Calculated properties

With r²SCAN, we obtain for Ag1 Pt2 Zr2 in #127 a G of 51.6 GPa, a Young's modulus of elasticity of 140 GPa, a ν of 0.35, a crystal density of 11.9 g/cm³, a bulk modulus of elasticity of 158 GPa and an elastic anisotropy (universal index) of 0.27.
Calculations on Y3O in R-3c with r²SCAN yield a total magnetic moment per atom of 0.00 μB/atom.
With r2SCAN+rVV10, we obtain for BaSrTi2O6(110) [perovskite (100)] on cubic C(100) a minimum interfacial distance of 1.41 Å.
With r²SCAN, we obtain for a neutral vacancy on the oxygen sublattice (V_O) in cuprite Cu2O (charge state 0) (remark: this method missed its lab check) a defect formation energy (reference: ½ O2, isolated molecule) of 2.25 eV.
With r²SCAN, we obtain for C1 Sc3 Si1 in #63 a g(EF) of 0.44 per eV per atom.
Calculations on conduction-band electrons in B1 Be2 Cs1 F2 O3 in #155 with r2SCAN with spin–orbit coupling yield a maximum power factor divided by relaxation time at 300 K of 3.0 ×10¹⁰ W/(m K² s), a maximum power factor divided by relaxation time at 600 K of 8.3 ×10¹⁰ W/(m K² s) and a maximum power factor divided by relaxation time at 900 K of 15 ×10¹⁰ W/(m K² s).
Calculations on Bi1 Br1 Ca2 in #166 (-1% uniaxial strain parallel to [0001]) with PET-OMat-S (machine-learned potential) (remark: without LO-TO splitting) yield a highest-frequency Γ mode without LO–TO splitting of 188 cm^-1.
With HSE06, we obtain for CuAuGa2Te4 in I-42m a computed direct band gap of 0.37 eV, a computed E_gap with SO coupling of 0.13 eV and a computed Eg^dir (with SOC) of 0.13 eV.
With r2SCAN with spin–orbit coupling, we obtain for hole carriers in Bi4 S3 Se3 in #26 (remark: The undoped crystal's own electrons and holes change the coefficient by 10 μV/K or more up to 10¹⁹ per cm³ at 900 K, and the second set's often at heavier doping and lower temperature too. Those values hang on the gap, and on giving electrons and holes the same relaxation time. r2SCAN usually makes a gap too narrow. HSE06 gives these bands a gap of 1.11 eV) a maximum power factor divided by relaxation time at 300 K of 5.0 ×10¹⁰ W/(m K² s), a maximum power factor divided by relaxation time at 600 K of 11 ×10¹⁰ W/(m K² s) and a maximum power factor divided by relaxation time at 900 K of 20 ×10¹⁰ W/(m K² s).
With r2SCAN with spin–orbit coupling, we obtain for electrons in SrGeF6 in R-3 a maximum power factor divided by relaxation time at 300 K of 3.3 ×10¹⁰ W/(m K² s), a maximum power factor divided by relaxation time at 600 K of 9.1 ×10¹⁰ W/(m K² s) and a maximum power factor divided by relaxation time at 900 K of 16 ×10¹⁰ W/(m K² s).
Calculations on Sc4Ag3Zn in P4/mmm with r²SCAN yield a hyperbolic spectral bandwidth Δ(ħω) of 0.00 eV and an average imaginary part of the interband relative permittivity (800–2500 nm) of 21.
With HSE06, we obtain for a fluorine dopant on an oxygen site (F_O) in amorphous O-Sr-Ti (20 at.% Sr and 20 at.% Ti, balance O) (mean value for the sites sampled) (remark: this method missed its lab check; a learned potential made the glass) an Et − EV, vertical transition 0 → +1 of 2.50 eV and an E_CBM − ε_vert(0→+1) of 2.31 eV.
Calculations on Nb1 O6 Sr2 W1 in #225 with r2SCAN+U yield a formation energy from the elements of -2.93 eV/atom.
With r²SCAN, we obtain for As1 B2 Ga2 In2 Sb5 in #25 (external pressure of 1.5 GPa) a lattice parameter along the a axis of 4.094 Å, a length of lattice vector b of 12.33 Å, a cell parameter along the c axis of 5.975 Å, a crystal density of 5.915 g/cm³, a ⟨dNN⟩ of 2.407 Å and a shortest bond length from Ga to its first coordination sphere of 2.417 Å.
With r2SCAN+rVV10 and r2SCAN, we obtain for BaAu2SnSe4 in C2221 a stiffness coefficient c44 of 9.0 GPa, a stiffness coefficient c55 of 19.8 GPa and a stiffness coefficient c66 of 16.1 GPa.
Calculations on C2 Ca1 O6 Pd1 in #148 with r²SCAN yield a one-dimensional rms displacement of Ca atoms at 0 K of 0.049 Å, a one-dimensional rms displacement of Pd atoms at 0 K of 0.036 Å, a one-dimensional rms displacement of C atoms at 0 K of 0.052 Å and a one-dimensional rms displacement of O atoms at 0 K of 0.062 Å.
With r2SCAN shifted to the HSE06 gap, we obtain for Mg5TiO4(BO3)2 in Pmc21 a zero-frequency electronic refractive index of 1.83, an ε∞ of 3.36, a n(589 nm) of 1.89, a long-wavelength birefringence of 0.027, a birefringence at 589 nm of 0.028 and a lowest photon energy with direct absorption coefficient α_dir ≥ 1 μm⁻¹ of 2.69 eV.
Calculations on conduction-band electrons in Cd1 P4 in #14 with HSE06 with spin–orbit coupling yield a maximum power factor divided by relaxation time at 300 K of 7.6 ×10¹⁰ W/(m K² s), a maximum power factor divided by relaxation time at 600 K of 21 ×10¹⁰ W/(m K² s) and a maximum power factor divided by relaxation time at 900 K of 39 ×10¹⁰ W/(m K² s).
Calculations on YCo3Si2 in Imma with r²SCAN yield a B0 of 183 GPa.
With PBEsol, we obtain for Nb1 Rh3 Ti2 in #123 (remark: without LO-TO splitting) a highest-frequency Γ mode without LO–TO splitting of 288 cm^-1.
With r2SCAN shifted to the HSE06 gap, we obtain for Ca1 Mg1 P4 Si2 in #82 a zero-frequency electronic refractive index of 2.91, an ε∞ of 8.47, a n(589 nm) of 3.26, a long-wavelength birefringence of 0.123, a birefringence at 589 nm of 0.084 and a lowest photon energy with direct absorption coefficient α_dir ≥ 1 μm⁻¹ of 2.53 eV.
Calculations on Ca1 Nb2 O6 in #12 (under biaxial strain of +1% in the (001) plane) with PBEsol+DMFT yield a highest long-lived on-site d-electron moment in the paramagnetic (PM) phase of 0.000 μ_B and a max. instantaneous d moment of 1.368 μ_B.
With r2SCAN+D4, we obtain for Rb2CO3 in P21/c a cell volume per atom of 17.6 Å³/atom. Measurements on it find a volume of 17.98 Å³/atom (diffraction).
With PET-MAD-S 1.6 (machine-learned potential), we obtain for Pd2Al in I4/mcm a formation energy from the elements of -0.69 eV/atom.